Q: What does DFT-r2SCAN give for monoclinic O₅SSn in #15?
A: The vibrational free energy at 50 K is 91 meV atom⁻¹, the vibrational free energy at 100 K is 89 meV atom⁻¹, the vibrational free energy at 200 K is 80 meV atom⁻¹, the vibrational free energy at 298 K is 65 meV atom⁻¹, the vibrational free energy at 600 K is -13 meV atom⁻¹ and the vibrational free energy at 1000 K is -167 meV atom⁻¹.

Task: estimate the r2SCAN+rVV10 result for monoclinic C₁₂H₁₅ClO₃S in #5.
Answer: me* (3° from a*) 0.79 m_e, electron effective mass me* at 3° from c 4.1 m_e and electron effective mass along the b axis 9.6 m_e

Q: What does DFT-r2SCAN give for hcp Al in P63/mmc (+5.4% shear strain between [0001] and [11-20])?
A: The mean NN distance is 2.775 angstrom, the shortest center-to-vertex distance in the Al coordination polyhedron is 2.775 angstrom and the first-shell Al bond distance (max.) is 2.899 angstrom.

Task: estimate the DFT-r2SCAN result for the (301) facet of orthorhombic zinc diarsenide in #33 (remark: may be polar).
Answer: surface energy per unit area 0.60 J/m^2

Measurements on SiC (R3m) find a volume of 10.34 Å³/atom (diffraction).
Task: estimate the DFT-PBEsol result for orthorhombic carborundum in #44.
Answer: volume 11.6 Å^3/atom

Task: estimate the DFT-r2SCAN result for trigonal AsKO₈P₂ in #147.
Answer: P 3p orbital occupancy per atom 1.1, band center ε_3p − E_VBM of occupied P states -5.27 eV, O 2p orbital occupancy per atom 4.9 and band center ε_2p − E_VBM of occupied O states -2.84 eV

Q: What does r2SCAN with HSE06 band edges give for N incorporated on the O sublattice (NO) in triclinic samarium orthoborate in #2 (Wyckoff site 2i, x = 0.38, y = 0.83, z = 0.8)?
A: The photoluminescence linewidth at 300 K for recombination of a conduction-band electron with the defect in charge state 0 is 0.76 eV.

Q: What does DFT-r2SCAN give for orthorhombic Mo₅NiTi₆ in #65?
A: The ε2^inter(3 eV) is 19 and the ε2^inter(5 eV) is 12.